[r²SCAN+SOC] gallium(III) telluride (Ga2Te3) (Imm2) (remark: The undoped crystal's own electrons and holes change the coefficient by 10 μV/K or more up to 10¹⁸ per cm³ at 600 K and up to 10¹⁹ at 900 K, and the second set's often at heavier doping and lower temperature too. Those values, of which some even have their sign reversed, hang on the gap, and on giving electrons and holes the same relaxation time. r2SCAN usually makes a gap too narrow. HSE06 gives these bands a gap of 0.92 eV): undoped Seebeck coefficient (c, 300 K) = -619 μV/K, undoped Seebeck coefficient (c, 600 K) = -368 μV/K, undoped Seebeck coefficient (c, 900 K) = -292 μV/K
[HSE06] CuInGeSe4 (I-4): calculated band gap = 1.74 eV [lab value: CuInGeSe4 (tetragonal): band gap = 1.3 eV]
[r²SCAN+U+rVV10] CsNaFe2I8 (P-3): nearest neighbours (Fe–I) = 2.55 Å, nearest neighbours (Na–I) = 3.15 Å, nearest neighbours (Cs–I) = 4.20 Å
[r²SCAN+U] Sc2V3O8 (P-1): formation energy = -3.06 eV per atom
[r²SCAN] Sr2CN2F2 (P-3m1), +1% [1-100] uniaxial strain: lowest optical phonon at the zone centre (negative if imaginary) = 69.28 cm⁻¹
[r²SCAN with HSE06 band edges] Ga2Si2O7 (P21/c), interstitial Ga, in the growth that favours it most (remark: further charges may be stable): formation energy with Fermi level at valence band top (charge +3) = -7.09 eV, formation energy with Fermi level at valence band top (charge +2) = -3.19 eV
[r²SCAN] La2Zn4InGa3 (P-4m2): states at the Fermi level per eV per atom of its element (Ga 4p) = 0.29
[PBEsol+SOC] Y3SiTe2 (Immm): phonon energy below which half of the resistivity at 77 K lies = 12 meV
[LDA] NiGe (F-43m): volume = 17.4 Å³ per atom [lab value: NiGe (Pnma): volume = 13.40 Å³/atom (diffraction)]
[r²SCAN+rVV10] Pd3SnTe (Pmmn): nearest neighbours (Pd–Te) = 2.65 Å, nearest neighbours (Pd–Pd) = 2.77 Å, nearest neighbours (Pd–Sn) = 2.80 Å
[HSE06+SOC] In0.5Al0.5As/GaAs0.3125Sb0.6875 on InP(001): electron barrier from the first layer into the second = 0.090 eV, hole barrier from the first layer into the second = -0.867 eV, calculated first layer's gap = 1.429 eV, calculated second layer's gap = 0.652 eV
[HSE06] Tl3NpS3 (P2_1/m): calculated least direct gap = 0.80 eV
[revTPSS] Mg2Hg (P4/nmm): net magnetic moment = 0.00 μB per atom
[r²SCAN+rVV10] Ge4SeTe3 (Pm), -1.6% uniaxial strain along [100] (remark: doubtful: the cells may differ in a second way, such as a distortion that only some of them made, so their differences needn't come from the stated change): mean electron effective mass = 0.15 electron masses
[vdW-DF-cx] ZrW2O8 (P213): volume = 17.8 Å³ per atom [lab value: volume = 17.44 Å³/atom (diffraction)]
[r²SCAN+rVV10] Pd2PtTe6 (C2/m): reflectance (450 nm) = 57 %, reflectance (550 nm) = 55 %, reflectance (633 nm) = 56 %, reflectance (650 nm) = 56 %
[r²SCAN with HSE06 band edges] Pt3In in contact with Ga2AsP(110) (remark: this method failed its lab check): electron barrier = 1.11 eV, hole barrier = 0.70 eV
[PET-MAD-S 1.6 (machine-learned potential)] La2Rh3Ag (R-3m): lowest optical phonon at the zone centre (negative if imaginary) = 44.78 cm⁻¹
[SevenNet-0 (machine-learned potential)] Nb2Co2In (P4/mbm), ε = +3% along [100], all other strain components zero: energy relative to the unstrained cell = 8.496 meV/atom, uniaxial stress, positive in tension = 5.324 GPa
[r²SCAN] Sc6Pd7Al16 (Fm-3m): magnetisation = 0.082 T, spin polarisation at Fermi level = 12 %
[HSE06+SOC] Na3NpO4(OH)2 (Fdd2), electron transport (remark: The electrons are so heavy that they may hop rather than move in bands, which the calculation assumes): Seebeck coefficient at 600 K (doping 1e+18 per cm³) = -815 μV/K, Seebeck coefficient at 600 K (doping 1e+19 per cm³) = -617 μV/K, Seebeck coefficient at 600 K (doping 1e+20 per cm³) = -418 μV/K, Seebeck coefficient at 600 K (doping 1e+21 per cm³) = -213 μV/K
[r²SCAN] BaIn2Si3O10 (P2_1/m): mean on site force constant (Ba) = 103 N/m, mean on site force constant (In) = 255 N/m, mean on site force constant (Si) = 737 N/m, mean on site force constant (O) = 309 N/m
[r²SCAN] MnFeAs4 (P2/m): plasma frequency = 1.01 eV, rms Fermi velocity = 2.67 ×10⁵ m/s, resistivity times mean free path = 143 ×10⁻¹⁶ Ω m², lowest plasma frequency = 0.43 eV, highest plasma frequency = 1.52 eV, resistivity times mean free path along best axis = 68.2 ×10⁻¹⁶ Ω m²
[r²SCAN+rVV10] La8SnBi4Te3 (R-3m): field gradient Vzz (Sn) = -1.43 ×10²¹ V/m², field gradient's asymmetry (Sn) = 0.00, field gradient Vzz (Te) = 2.93 ×10²¹ V/m², field gradient's asymmetry (Te) = 0.09